DFT results

According to a hybrid's calculation of manganese's light (HSE06 ΔSCF on r2SCAN+U's structure, scaled to measurement), normal spinel magnesium aluminium oxide has a Mn²⁺ photoluminescence (PL) energy of 2.385 eV. According to a hybrid's calculation of manganese's light (HSE06 ΔSCF on r2SCAN+U's structure, scaled to measurement), Sr2CaF6 in Immm has a Mn²⁺ photoluminescence (PL) energy of 2.417 eV. At the a hybrid's calculation of manganese's light (HSE06 ΔSCF on r2SCAN+U's structure, scaled to measurement) level, cubic magnesium fluorozirconate in Fm3̄m (ion: Mn2+) shows a Mn²⁺ photoluminescence (PL) energy of 2.17 eV. According to a hybrid's calculation of manganese's light (HSE06 ΔSCF on r2SCAN+U's structure, scaled to measurement), monoclinic ZnSiS₃ in C2/m has a Mn²⁺ photoluminescence (PL) energy of 1.93 eV. At the a hybrid's calculation of manganese's light (HSE06 ΔSCF on r2SCAN+U's structure, scaled to measurement) level, tetragonal SrCaAlTaO₆ in I4̄ (ion: Mn2+, site: Ca) shows a Mn²⁺ photoluminescence (PL) energy of 1.84 eV. At the a hybrid's calculation of manganese's light (HSE06 ΔSCF on r2SCAN+U's structure, scaled to measurement) level, ZnPtO3 in R-3 (remark: relaxed in a mixed state, so perhaps too high) shows a Mn²⁺ photoluminescence (PL) energy of 1.521 eV. At the a hybrid's calculation of manganese's light (HSE06 ΔSCF on r2SCAN+U's structure, scaled to measurement) level, double perovskite Ba₂MgTeO₆ (ion: Mn2+) shows a Mn²⁺ photoluminescence (PL) energy of 2.171 eV. At the a hybrid's calculation of manganese's light (HSE06 ΔSCF on r2SCAN+U's structure, scaled to measurement) level, LiCaLaWO6 in P21 shows a Mn²⁺ photoluminescence (PL) energy of 2.01 eV.